Computed values

| Formula | Symmetry | System | lab value | Functional | Result |
|---|---|---|---|---|---|
| Sr6CdHf(BO3)6 | R-3, rhombohedral | element: Sr | - | r2SCAN, harmonic | upper-to-lower edge frequency ratio of the lowest phonon band gap (r2SCAN, 1 if no gap) 1.02; E_ZPE (r2SCAN) 86.0 meV atom⁻¹; lattice vibrational entropy (r2SCAN, T = 298 K) 637 J/(mol K); Sr phonon band center from r2SCAN 132 1/cm; ⟨F⟩_Sr (r²SCAN) 112 N/m; square root of the one-axis MSD of strontium atoms at 0 K calculated with the r²SCAN functional 0.0417 Å |
| Sr3HgHf2Zr2O12 | P1 | element: Hg | - | r2SCAN, harmonic | upper-to-lower edge frequency ratio of the lowest phonon band gap (r2SCAN, 1 if no gap) 1.17; E_ZPE (r2SCAN) 55.0 meV atom⁻¹; lattice vibrational entropy (r2SCAN, T = 298 K) 486 J/(mol K); Hg phonon band center from r2SCAN 68 1/cm; ⟨F⟩_Hg (r²SCAN) 86 N/m; square root of the one-axis MSD of mercury atoms at 0 K calculated with the r²SCAN functional 0.0404 Å |
| Sc3SeS2 | P-3m1 | - | - | r2SCAN, harmonic | upper-to-lower edge frequency ratio of the lowest phonon band gap (r2SCAN, 1 if no gap) 1.32; E_ZPE (r2SCAN) 37.2 meV atom⁻¹; lattice vibrational entropy (r2SCAN, T = 298 K) 178.2 J/(mol K) |
| orthorhombic ZnGeN2 | Pna21 | element: N | - | r2SCAN, harmonic | upper-to-lower edge frequency ratio of the lowest phonon band gap (r2SCAN, 1 if no gap) 1.34; E_ZPE (r2SCAN) 77.2 meV atom⁻¹; lattice vibrational entropy (r2SCAN, T = 298 K) 67.6 J/(mol K); N phonon band center from r2SCAN 595 1/cm; ⟨F⟩_N (r²SCAN) 313 N/m; square root of the one-axis MSD of nitrogen atoms at 0 K calculated with the r²SCAN functional 0.0489 Å |
| Nb2NiSi2 | Immm, orthorhombic | - | - | r2SCAN, harmonic | upper-to-lower edge frequency ratio of the lowest phonon band gap (r2SCAN, 1 if no gap) 1.2; E_ZPE (r2SCAN) 50.1 meV atom⁻¹; lattice vibrational entropy (r2SCAN, T = 298 K) 114.0 J/(mol K) |
| MgSn2O5 | Cmcm, orthorhombic | - | - | r2SCAN, harmonic | upper-to-lower edge frequency ratio of the lowest phonon band gap (r2SCAN, 1 if no gap) 1; E_ZPE (r2SCAN) 69.9 meV atom⁻¹; lattice vibrational entropy (r2SCAN, T = 298 K) 144.0 J/(mol K) |
| Sc3AlO6 | R-3, rhombohedral | - | - | r2SCAN, harmonic | upper-to-lower edge frequency ratio of the lowest phonon band gap (r2SCAN, 1 if no gap) 1; E_ZPE (r2SCAN) 75.7 meV atom⁻¹; lattice vibrational entropy (r2SCAN, T = 298 K) 143 J/(mol K) |
| Hf2V3Re | P6_3/mmc, hexagonal | - | - | r2SCAN, harmonic | upper-to-lower edge frequency ratio of the lowest phonon band gap (r2SCAN, 1 if no gap) 1; E_ZPE (r2SCAN) 32.3 meV atom⁻¹; lattice vibrational entropy (r2SCAN, T = 298 K) 192.6 J/(mol K) |
| LaMg2TaN4 | I-42m, tetragonal | - | - | r2SCAN, harmonic | upper-to-lower edge frequency ratio of the lowest phonon band gap (r2SCAN, 1 if no gap) 1.09; E_ZPE (r2SCAN) 67.5 meV atom⁻¹; lattice vibrational entropy (r2SCAN, T = 298 K) 157.6 J/(mol K) |
| Sc3SnN | Pm-3m, cubic | - | - | r2SCAN, harmonic | upper-to-lower edge frequency ratio of the lowest phonon band gap (r2SCAN, 1 if no gap) 1.33; E_ZPE (r2SCAN) 44.5 meV atom⁻¹; lattice vibrational entropy (r2SCAN, T = 298 K) 131.5 J/(mol K) |
| CaAs2O6 | P-31m, trigonal | - | - | r2SCAN, harmonic | upper-to-lower edge frequency ratio of the lowest phonon band gap (r2SCAN, 1 if no gap) 1; E_ZPE (r2SCAN) 81.2 meV atom⁻¹; lattice vibrational entropy (r2SCAN, T = 298 K) 134.1 J/(mol K) |
| La7Ag8IrO16 | R-3m, rhombohedral | - | - | r2SCAN, harmonic | upper-to-lower edge frequency ratio of the lowest phonon band gap (r2SCAN, 1 if no gap) 1.07; E_ZPE (r2SCAN) 46.1 meV atom⁻¹; lattice vibrational entropy (r2SCAN, T = 298 K) 970 J/(mol K) |
| Zr3Tc | Immm | - | - | r2SCAN, harmonic | upper-to-lower edge frequency ratio of the lowest phonon band gap (r2SCAN, 1 if no gap) 1; E_ZPE (r2SCAN) 27.2 meV atom⁻¹; lattice vibrational entropy (r2SCAN, T = 298 K) 141.6 J/(mol K) |
| Ta6Co6Si | R-3m, rhombohedral | - | - | r2SCAN, harmonic | upper-to-lower edge frequency ratio of the lowest phonon band gap (r2SCAN, 1 if no gap) 1.03; E_ZPE (r2SCAN) 34.5 meV atom⁻¹; lattice vibrational entropy (r2SCAN, T = 298 K) 406 J/(mol K) |
| MgTi3N4 | Cmmm | - | - | r2SCAN, harmonic | upper-to-lower edge frequency ratio of the lowest phonon band gap (r2SCAN, 1 if no gap) 1; E_ZPE (r2SCAN) 76.0 meV atom⁻¹; lattice vibrational entropy (r2SCAN, T = 298 K) 112.8 J/(mol K) |
| Y8Al7SbO24 | P-1, triclinic | - | - | r2SCAN, harmonic | upper-to-lower edge frequency ratio of the lowest phonon band gap (r2SCAN, 1 if no gap) 1; E_ZPE (r2SCAN) 69.1 meV atom⁻¹; lattice vibrational entropy (r2SCAN, T = 298 K) 704 J/(mol K) |
| Ti4CuGa5 | P4/m, tetragonal | - | - | r2SCAN, harmonic | upper-to-lower edge frequency ratio of the lowest phonon band gap (r2SCAN, 1 if no gap) 1; E_ZPE (r2SCAN) 34.1 meV atom⁻¹; lattice vibrational entropy (r2SCAN, T = 298 K) 307 J/(mol K) |
| Ta2Te2S | P21/m | - | - | r2SCAN, harmonic | upper-to-lower edge frequency ratio of the lowest phonon band gap (r2SCAN, 1 if no gap) 1.26; E_ZPE (r2SCAN) 30.0 meV atom⁻¹; lattice vibrational entropy (r2SCAN, T = 298 K) 179.5 J/(mol K) |
| DyTm3O6 | Ia-3, cubic | - | - | r2SCAN, harmonic | upper-to-lower edge frequency ratio of the lowest phonon band gap (r2SCAN, 1 if no gap) 1.2; E_ZPE (r2SCAN) 58.3 meV atom⁻¹; lattice vibrational entropy (r2SCAN, T = 298 K) 219 J/(mol K) |
| GeSi2C3 | Cmc2_1, orthorhombic | - | - | r2SCAN+rVV10, harmonic | upper-to-lower edge frequency ratio of the lowest phonon band gap (r2SCAN, 1 if no gap) 1.22; E_ZPE (r2SCAN) 104.2 meV atom⁻¹; lattice vibrational entropy (r2SCAN, T = 298 K) 60.6 J/(mol K) |
| LuAl23B48 | R-3m | element: Lu | - | r2SCAN, harmonic | upper-to-lower edge frequency ratio of the lowest phonon band gap (r2SCAN, 1 if no gap) 1; E_ZPE (r2SCAN) 93.6 meV atom⁻¹; lattice vibrational entropy (r2SCAN, T = 298 K) 893 J/(mol K); Lu phonon band center from r2SCAN 157 1/cm; ⟨F⟩_Lu (r²SCAN) 332 N/m; square root of the one-axis MSD of lutetium atoms at 0 K calculated with the r²SCAN functional 0.0271 Å |
| K2PdO2 | Immm, orthorhombic | - | - | r2SCAN, harmonic | upper-to-lower edge frequency ratio of the lowest phonon band gap (r2SCAN, 1 if no gap) 1.36; E_ZPE (r2SCAN) 45.2 meV atom⁻¹; lattice vibrational entropy (r2SCAN, T = 298 K) 139.5 J/(mol K) |
| KOsO3 | Pm-3m | - | - | harmonic phonons (r2SCAN, with PBEsol+U's Born charges) | upper-to-lower edge frequency ratio of the lowest phonon band gap (r2SCAN, 1 if no gap) 1.3; E_ZPE (r2SCAN) 63.4 meV atom⁻¹; lattice vibrational entropy (r2SCAN, T = 298 K) 98.0 J/(mol K); r²SCAN-calculated harmonic lattice heat capacity Cv at 298 K 98.0 J/(mol K); r2SCAN phonon frequency for octahedral tilting (imaginary values given as negative) 155 1/cm |
| β-Al2TiO5 | - | - | standard entropy 109.62 J/(mol K) (298 K) | r2SCAN, harmonic | upper-to-lower edge frequency ratio of the lowest phonon band gap (r2SCAN, 1 if no gap) 1; E_ZPE (r2SCAN) 85.0 meV atom⁻¹; lattice vibrational entropy (r2SCAN, T = 298 K) 104.0 J/(mol K) |
| BaPbTeO6 | P312, trigonal | - | - | r2SCAN, harmonic | upper-to-lower edge frequency ratio of the lowest phonon band gap (r2SCAN, 1 if no gap) 1.11; E_ZPE (r2SCAN) 62.4 meV atom⁻¹; lattice vibrational entropy (r2SCAN, T = 298 K) 207.9 J/(mol K) |
| NaFeS2 | C2/c, monoclinic | - | - | harmonic phonons (r2SCAN, with PBEsol+U's Born charges) | upper-to-lower edge frequency ratio of the lowest phonon band gap (r2SCAN, 1 if no gap) 1.24; E_ZPE (r2SCAN) 36.1 meV atom⁻¹; lattice vibrational entropy (r2SCAN, T = 298 K) 132.4 J/(mol K); r²SCAN-calculated harmonic lattice heat capacity Cv at 298 K 90.8 J/(mol K) |
| FeGa7Al24N32 | Cm, monoclinic | element: Fe | - | harmonic phonons (r2SCAN, with PBEsol+U's Born charges) | upper-to-lower edge frequency ratio of the lowest phonon band gap (r2SCAN, 1 if no gap) 1; E_ZPE (r2SCAN) 93.3 meV atom⁻¹; lattice vibrational entropy (r2SCAN, T = 298 K) 730 J/(mol K); r²SCAN-calculated harmonic lattice heat capacity Cv at 298 K 998 J/(mol K); Fe phonon band center from r2SCAN 265 1/cm; ⟨F⟩_Fe (r²SCAN) 290 N/m |
| Ag2MgGeO4 | I-4, tetragonal | - | - | r2SCAN, harmonic | upper-to-lower edge frequency ratio of the lowest phonon band gap (r2SCAN, 1 if no gap) 1.05; E_ZPE (r2SCAN) 59.2 meV atom⁻¹; lattice vibrational entropy (r2SCAN, T = 298 K) 217.6 J/(mol K) |
| PBrCl4 | P4/nmm, tetragonal | - | - | r2SCAN+rVV10, harmonic | upper-to-lower edge frequency ratio of the lowest phonon band gap (r2SCAN, 1 if no gap) 1.51; E_ZPE (r2SCAN) 40.4 meV atom⁻¹; lattice vibrational entropy (r2SCAN, T = 298 K) 213.6 J/(mol K) |
| Si28C3N | I-43m, cubic | element: N | - | r2SCAN, harmonic | upper-to-lower edge frequency ratio of the lowest phonon band gap (r2SCAN, 1 if no gap) 1.09; E_ZPE (r2SCAN) 67.6 meV atom⁻¹; lattice vibrational entropy (r2SCAN, T = 298 K) 550 J/(mol K); N phonon band center from r2SCAN 391 1/cm; ⟨F⟩_N (r²SCAN) 133 N/m; square root of the one-axis MSD of nitrogen atoms at 0 K calculated with the r²SCAN functional 0.0586 Å |
| Ag2Ga2Te3Se | C2 | - | - | r2SCAN+rVV10, harmonic | upper-to-lower edge frequency ratio of the lowest phonon band gap (r2SCAN, 1 if no gap) 1.21; E_ZPE (r2SCAN) 22.7 meV atom⁻¹; lattice vibrational entropy (r2SCAN, T = 298 K) 349.6 J/(mol K) |
| zircon DyVO4 | - | - | standard entropy 148.3 J/(mol K) (298.15 K, adiabatic calorimetry) | r2SCAN, harmonic | upper-to-lower edge frequency ratio of the lowest phonon band gap (r2SCAN, 1 if no gap) 1.51; E_ZPE (r2SCAN) 71.7 meV atom⁻¹; lattice vibrational entropy (r2SCAN, T = 298 K) 120.6 J/(mol K) |